Simulation summary

ZnSr2I6 in C2/m, #12 by rVV10 => volume 37 Å^3/atom
IrTa in P4/nmm, #129 by DFT-r2SCAN => volume 17 Å^3/atom [measured: IrTa (Pmma): volume = 15.47 Å³/atom (diffraction)]
HfTi3Si2C6 in P3m1, -1.5% biaxial strain in the (0001) plane by DFT-PBEsol => volume 12 Å^3/atom
Ge6Se5Te in C2/m, at 4 GPa by MS2 => volume 21 Å^3/atom